{"compound": "orthorhombic BaAgIn2Ge", "space_group": "Imm2", "method": "r2SCAN", "mean Bader charge (Ba) [e]": 1.25, "mean Bader charge (Ag) [e]": -0.37, "mean Bader charge (In) [e]": -0.05, "mean Bader charge (Ge) [e]": -0.77}
{"compound": "LaMg16Al12", "space_group": "R3m", "method": "r2SCAN", "field gradient Vzz (La) [×10²¹ V/m²]": -1.49, "field gradient's asymmetry (La)": 0.00, "quadrupole coupling size (La) [MHz]": 7.43, "highest NQR line (La) [MHz]": 1.59}
{"compound": "rhombohedral COSe", "space_group": "R3m", "method": "DD-r2SCANH", "computed band gap [eV]": 7.4}
{"compound": "tetragonal Na2PbNiO4", "space_group": "P4122", "system": "temperature: 300", "method": "Boltzmann equation in r2SCAN+U", "mean width of the phonons, as a share of their frequency, in r2SCAN+U at 300 K [%]": 2.3, "share of the lattice thermal conductivity that is tunnelling between modes at 300 K by the Boltzmann equation in r2SCAN+U [%]": 7.92}
{"compound": "tetragonal Hf4GaGe", "space_group": "I422", "method": "r2SCAN", "electrons per atom (filled shells, Hf 5d)": 3.0, "band centre from the Fermi level (filled shells, Hf 5d) [eV]": -1.39, "electrons per atom (filled shells, Ga 4s)": 1.1, "band centre from the Fermi level (filled shells, Ga 4s) [eV]": -6.60, "electrons per atom (filled shells, Ga 4p)": 2.5, "band centre from the Fermi level (filled shells, Ga 4p) [eV]": -2.55}
{"compound": "UNiP2", "space_group": "P4/nmm", "method": "PBEsol", "formation energy [eV/atom]": -0.8}
{"compound": "monoclinic MoFePt4", "space_group": "C2/m", "method": "r2SCAN", "sizes of spin moments (with spin-orbit coupling, Mo) [μB]": 0.25, "sizes of spin moments (with spin-orbit coupling, Fe) [μB]": 3.32}
{"compound": "Ga4NbO8", "space_group": "C2/m", "method": "r2SCAN", "density [g/cm³]": 5.56, "energy above competing phases [meV/atom]": 32, "cohesive energy [eV/atom]": 5.34}
{"compound": "W(110) [Im-3m] contact on ZrSiO4(110) [I41/amd]", "method": "r2SCAN+rVV10 with HSE06 band edges", "remark": "this method failed a lab check: a barrier's change between two metals on one substrate", "electron barrier [eV]": 1.81, "hole barrier [eV]": 4.68}
{"compound": "orthorhombic Zn2SiO4", "space_group": "Pnma", "method": "HSE06", "computed least direct gap [eV]": 4.68, "computed band gap with spin-orbit coupling [eV]": 4.68, "expt.": "Zn2SiO4 (willemite, R-3): band gap = 5.4 eV"}
{"compound": "tetragonal Mn2FeZnN", "space_group": "P4/mmm", "method": "r2SCAN", "quadrupole coupling size (N) [MHz]": 0.540, "highest NQR line (N) [MHz]": 0.475}
{"compound": "monoclinic BiAmO3", "space_group": "C2/m", "method": "r2SCAN", "nearest neighbours (Bi–O) [Å]": 2.14, "nearest neighbours (Am–O) [Å]": 2.33}
{"compound": "tetragonal AgGaAl2", "space_group": "P4/mmm", "method": "r2SCAN", "field gradient Vzz (Al) [×10²¹ V/m²]": 0.30, "field gradient's asymmetry (Al)": 0.00, "quadrupole coupling size (Al) [MHz]": 1.08, "highest NQR line (Al) [MHz]": 0.323}
{"compound": "Cu2InBSe4", "space_group": "I-4", "method": "r2SCAN", "field gradient Vzz (In) [×10²¹ V/m²]": -3.02, "field gradient's asymmetry (In)": 0.00, "quadrupole coupling size (In) [MHz]": 56.5, "highest NQR line (In) [MHz]": 9.41, "field gradient Vzz (B) [×10²¹ V/m²]": 0.008, "field gradient's asymmetry (B)": 0.00}
{"compound": "tetragonal Y2TiTaSi2", "space_group": "P-4m2", "method": "r2SCAN", "computed band gap [eV]": 0.0}
{"compound": "B17C5", "space_group": "P1", "method": "r2SCAN", "shear modulus [GPa]": 233, "Young's modulus [GPa]": 535}
{"compound": "monoclinic LuCu2O4", "space_group": "C2/c", "method": "r2SCAN", "elastic constant (C11) [GPa]": 260, "elastic constant (C12) [GPa]": 119, "elastic constant (C13) [GPa]": 134, "elastic constant (C22) [GPa]": 411, "elastic constant (C23) [GPa]": 126, "elastic constant (C33) [GPa]": 250}
{"compound": "trigonal La2H2TeS", "space_group": "P-3m1", "method": "r2SCAN", "nearest neighbours (La–H) [Å]": 2.40, "nearest neighbours (La–S) [Å]": 3.04, "nearest neighbours (H–Te) [Å]": 3.27}
{"compound": "monoclinic HfTiCo2B6", "space_group": "C2/m", "system": "2 + 2 superlattice", "method": "r2SCAN", "density of states within about 0.4 eV of the Fermi level [states/eV per atom]": 0.229}
{"compound": "ZnAl2Se3S", "space_group": "P1", "system": "electrons", "method": "HSE06 + SOC", "Seebeck coefficient at 300 K (doping 1e+18 per cm³) [μV/K]": -313, "Seebeck coefficient at 300 K (doping 1e+19 per cm³) [μV/K]": -137, "Seebeck coefficient at 300 K (doping 1e+20 per cm³) [μV/K]": -46}
{"compound": "CdSiP2", "space_group": "I-42d", "method": "HSE06", "computed band gap [eV]": 2.0, "expt.": "band gap = 2.2 eV"}
{"compound": "monoclinic Ag5SiTe6", "space_group": "C2/m", "method": "r2SCAN+rVV10", "unscreened plasma energy of free electrons [eV]": 3.48, "least unscreened plasma energy over polarisations [eV]": 3.22, "lowest plasmon [eV]": 15.14, "plasmonic quality −ε1/ε2 at 633 nm": 0.12, "sunlight absorbed by an opaque piece [%]": 44, "daylight through a 10 nm film [%]": 48}
{"compound": "FePd3", "space_group": "I4/mmm", "method": "HISS", "net magnetic moment [μB/atom]": 1.0, "expt.": "FePd3 (Pm-3m): saturation moment per atom = 1.09 μB (experimental moment per formula unit)"}
{"compound": "trigonal Cs2AgNpI6", "space_group": "P-3m1", "method": "r2SCAN+U", "band centre from the valence band top (filled shells, Np 5f) [eV]": -0.47, "electrons per atom (filled shells, I 5p)": 5.4, "band centre from the valence band top (filled shells, I 5p) [eV]": -1.80}